DFT results

BEEF-vdW run on Hf2Si (P-62m) finished: mean atomic volume = 19.0 Å3/atom
r2SCAN run on CaCo₂Ga (#166) finished: mean atomic volume = 18.8 Å3/atom
PBEsol run on NO₂PbV (#123) finished: mean atomic volume = 11.4 Å3/atom
r²SCAN+rVV10 run on CuPSn (#62) finished: mean atomic volume = 19.6 Å3/atom
r2SCAN run on ordered Zr₂.₅Ti₀.₅N (#51) finished: mean atomic volume = 17.4 Å3/atom
r2SCAN run on TbH2 (Fm-3m) finished: mean atomic volume = 11.9 Å3/atom; vs measured: volume 12.03 Å³/atom (diffraction)
r2SCAN run on RuSi₁₋ₓGeₓ (x = 0.891) (#198), configurationally random alloy finished: mean atomic volume = 14.2 Å3/atom
r²SCAN+U run on Co2V2O7 (C2/m) finished: mean atomic volume = 12.0 Å3/atom; vs measured: Co2V2O7 (P21/c): volume 11.71 Å³/atom (diffraction)
HSEsol run on LaCuAuGe2 (F222) finished: mean atomic volume = 19.0 Å3/atom
r2SCAN run on Sn5S2Se2Te (R3m), -1.2% biaxial strain in the (10-10) plane (remark: doubtful: the cell's symmetry or starting geometry may have kept it from a lower structure) finished: mean atomic volume = 27.1 Å3/atom
r²SCAN+SOC run on Mo₅Sc (#12) finished: mean atomic volume = 16.2 Å3/atom
r2SCAN run on Ag₄CaGe₂ (#65) finished: mean atomic volume = 19.5 Å3/atom
r2SCAN run on SiW₉ (#131) finished: mean atomic volume = 15.7 Å3/atom
PBEsol run on BPPt₄ (#123) finished: mean atomic volume = 14.0 Å3/atom
PBEsol run on Nb3W4Mo (P4/mmm) finished: mean atomic volume = 16.2 Å3/atom
MACE-MPA-0 (machine-learned potential) run on B₃NbTa (#38), +1.5% uniaxial strain along [010] finished: mean atomic volume = 10.3 Å3/atom